We ran r2SCAN+U+rVV10 shifted to the HSE06 gap on trigonal CoHoTlCl6 (space group No. 149) and found that its n(0) is 1.80, its high-frequency relative permittivity is 3.24, its index of refraction n for 589 nm light is 1.84, its optical birefringence (λ → ∞) is 0.004, its Δn at 589 nm is 0.005 and its Abbe number V_d is 31. When holes in ZnBeTe2 (space group P-4m2) is calculated with r2SCAN with spin–orbit coupling, the maximum power factor divided by relaxation time at 300 K with a Seebeck coefficient magnitude of at least 100 μV/K is 5.1 ×10¹⁰ W/(m K² s). When rhombohedral ordered Sr0.75Ca0.25Pd2 (space group No. 160) is calculated with r²SCAN, the mean ε2 over 800–2500 nm (interband only, no Drude term) is 30. When CdMn3Br8 (space group R-3m) (at 300 K) is calculated with r2SCAN+U+rVV10, the lattice thermal conductivity (κ_l) along [100] is 2.5 W/m·K, the κ_L along b is 2.5 W/m·K and the lattice thermal conductivity κ_l in the c direction is 0.67 W/m·K. We ran r2SCAN+rVV10 and HSE06 on triclinic VAgP2Se6 (space group No. 1) and found that its highest electromechanical coupling k² in the thickness-shear mode is 0.7 %, its largest effective transverse piezoelectric coefficient of a clamped film is 0.21 C m⁻² and its maximum energy harvesting figure of merit is 0.4 GPa. When cubic AuRuNb6 (space group No. 200) is calculated with r²SCAN, the imaginary dielectric function ε_2 (interband only) at 0.5 eV is 134, the imaginary dielectric function ε_2 (interband only) at 0.75 eV is 73, the imaginary dielectric function ε_2 (interband only) at 1 eV is 64, the imaginary dielectric function ε_2 (interband only) at 1.25 eV is 62, the imaginary dielectric function ε_2 (interband only) at 1.5 eV is 53 and the imaginary dielectric function ε_2 (interband only) at 2 eV is 36. We ran r²SCAN on Zn2CdTe3 (space group Cmc21) and found that its hole conductivity effective mass (directional harmonic mean) is 0.267 m_0. We ran r2SCAN+D3(BJ) on triclinic C3H20Cl2N2O5Pt (space group No. 2) (at 2 gigapascals) and found that its average volume per atom is 8 Å³ per atom. As measured, C3H20Cl2N2O5Pt (P-1) at ambient pressure has a volume of 9.32 Å³/atom (150 K, diffraction). We ran r²SCAN on melilite-type Be2Sm2GeO7 and found that its wavenumber of the most intense infrared band is 906 1/cm, its intensity of the strongest IR band is 1312 km/mol, its sum of infrared (IR) band intensities is 9022 km/mol and its highest LO frequency of the IR-active modes is 1014 1/cm. We ran r2SCAN+rVV10 on a (130) slab of orthorhombic ZnCd2BeAs8 (space group No. 21) (remark: may be polar) and found that its surface energy is 0.7 J/m². We ran r2SCAN+U on monoclinic Cu5Sr2F14 (space group No. 15) and found that its d_NN(Cu–F) is 1.87 angstrom and its d_NN(Sr–F) is 2.50 angstrom. When orthorhombic TaSrO3 (space group No. 62) is calculated with r²SCAN, the imaginary dielectric function ε_2 (interband only) at 3 eV is 0.41 and the imaginary dielectric function ε_2 (interband only) at 5 eV is 0.41. We ran r²SCAN on monoclinic AlZn5Au6 (space group No. 12) and found that its Drude plasma energy ħΩ_p is 8.35 eV, its √⟨v_F²⟩ is 13.8 ×10⁵ m/s, its ρ·λ is 9.96 ×10⁻¹⁶ Ω m², its lowest Drude plasma frequency is 8.02 eV, its maximum Drude plasma frequency is 8.53 eV and its best-axis ρλ is 9.45 ×10⁻¹⁶ Ω m². When rhombohedral Cu9LaCa2 (space group No. 166) is calculated with r²SCAN, the real dielectric function ε_1(633 nm) is -8.8 and the imaginary part of the dielectric function at 633 nm is 11. We ran r²SCAN on In substituting for Sn (site 3 of 4) in La3Ru2Sn7 (space group P2/m) (1 in 14) and found that its lattice constant a is 4.738 angstrom, its cell length b is 4.687 angstrom, its c is 14.23 angstrom, its average distance from the dopant site to its 2 nearest neighbors is 2.642 angstrom and its relative variation of the volume per atom is 0.105 %. We ran r2SCAN+rVV10 on NH4C2HO4 (space group P21/c) and found that its electron effective mass along an axis tilted 3 degrees from [101] is 1.4 m_0, its electron effective mass m_e* at 23° from a is 3.2 m_0 and its electron effective mass along [010] is 8.0 m_0. We ran r2SCAN with HSE06 band edges on V_{Rb} in monoclinic TmRbP4O12 (space group No. 14) (remark: further charges may be stable; 4f levels left out) and found that its trap level E_t − E_v (-1/0) is 1.73 eV and its trap depth E_c − E_t (-1/0) is 5.85 eV. When Sb_{Ba} in rhombohedral BaSb2B2O7 (space group No. 155) (at the chemical potential limit most favorable to the defect) is calculated with r2SCAN with HSE06 band edges (remark: further charges may be stable), the defect formation energy ΔH_D,q (q = 0, E_F = E_V) is 2.59 eV. When tetragonal AuPt2Pd3 (space group No. 123) is calculated with r²SCAN, the magnitude of the Pd spin magnetic moment with spin-orbit coupling is 0.00 μB, the magnitude of the Pt spin magnetic moment with spin-orbit coupling is 0.00 μB and the net spin moment μ_S from a spin-orbit calculation is 0.00 μB per formula unit. We ran r2SCAN with spin–orbit coupling on conduction electrons in monoclinic PdHgP2O7 (space group No. 15) and found that its Seebeck coefficient at 300 K and a carrier concentration of 1e+18 cm⁻³ is -628 μV K⁻¹, its Seebeck coefficient at 300 K and a carrier concentration of 1e+19 cm⁻³ is -431 μV K⁻¹, its Seebeck coefficient at 300 K and a carrier concentration of 1e+20 cm⁻³ is -239 μV K⁻¹ and its Seebeck coefficient at 300 K and a carrier concentration of 1e+21 cm⁻³ is -84 μV K⁻¹. We ran r²SCAN on LaCu12Be (space group Fm-3c) and found that its La 5d partial density of states at the Fermi level per eV per La atom is 0.85, its La 4f partial density of states at the Fermi level per eV per La atom is 0.11 and its Cu 3d partial density of states at the Fermi level per eV per Cu atom is 0.096. When monoclinic lead tetrafluoride (PbF4) (space group No. 15) is calculated with G0W0+BSE, the binding energy of the first direct exciton is 0.899 eV. When tetragonal AuPdNb3 (space group No. 107) is calculated with r²SCAN, the imaginary dielectric function ε_2 (interband only) at 3 eV is 22 and the imaginary dielectric function ε_2 (interband only) at 5 eV is 13. We ran PET-MAD-S 1.6 (machine-learned potential) on MgScPt2Ga2 (space group P-3m1) and found that its VRH shear modulus G is 44.77 GPa, its isotropic Young's modulus in the Voigt–Reuss–Hill (VRH) scheme is 118.5 GPa, its elastic modulus C11 is 223.8 GPa, its elastic modulus C12 is 124.6 GPa, its elastic modulus C13 is 60.48 GPa and its elastic modulus C33 is 134.5 GPa. When tetragonal AgPd5La2 (space group No. 139) is calculated with r²SCAN, the imaginary dielectric function ε_2 (interband only) at 0.5 eV is 0.90, the imaginary dielectric function ε_2 (interband only) at 0.75 eV is 0.01, the imaginary dielectric function ε_2 (interband only) at 1 eV is 1.2, the imaginary dielectric function ε_2 (interband only) at 1.25 eV is 13, the imaginary dielectric function ε_2 (interband only) at 1.5 eV is 18 and the imaginary dielectric function ε_2 (interband only) at 2 eV is 21. We ran r²SCAN on orthorhombic Al5PtSc6 (space group No. 65) and found that its imaginary dielectric function ε_2 (interband only) at 3 eV is 13 and its imaginary dielectric function ε_2 (interband only) at 5 eV is 7.8. When tetragonal Pd6MgLa (space group No. 123) is calculated with r²SCAN, the C_abs/V of a small sphere in water (400–700 nm) is 13 μm²/μm³ and the C_abs/V of a small sphere in water (700–1350 nm) is 5.7 μm²/μm³. When boron oxide-II is calculated with r2SCAN+rVV10, the average volume per atom is 7 Å³ per atom. In experiments on B2O3 (P3121), the volume is 9.05 Å³/atom (diffraction). When monoclinic Ga4Zn7Ca3 (space group No. 12) is calculated with r²SCAN, the spectral reflectance R(λ) at 450 nm is 59 %, the spectral reflectance R(λ) at 550 nm is 65 %, the spectral reflectance R(λ) at 633 nm is 67 % and the spectral reflectance R(λ) at 650 nm is 67 %. When the (110) surface of AlSbO4 (space group P-421m) is calculated with r2SCAN+rVV10, the surface energy is 1.6 J/m². When monoclinic AuPdBa5 (space group No. 15) is calculated with r²SCAN, the electronic density of states N(E_F) with SO coupling is 0.55 per eV per atom. When orthorhombic Ru3FeO6 (space group No. 65) is calculated with r2SCAN+U, the mean Bader atomic volume of iron is 10.6 Å3, the mean Bader atomic volume of ruthenium is 12.2 Å3 and the mean Bader atomic volume of oxygen is 10.6 Å3.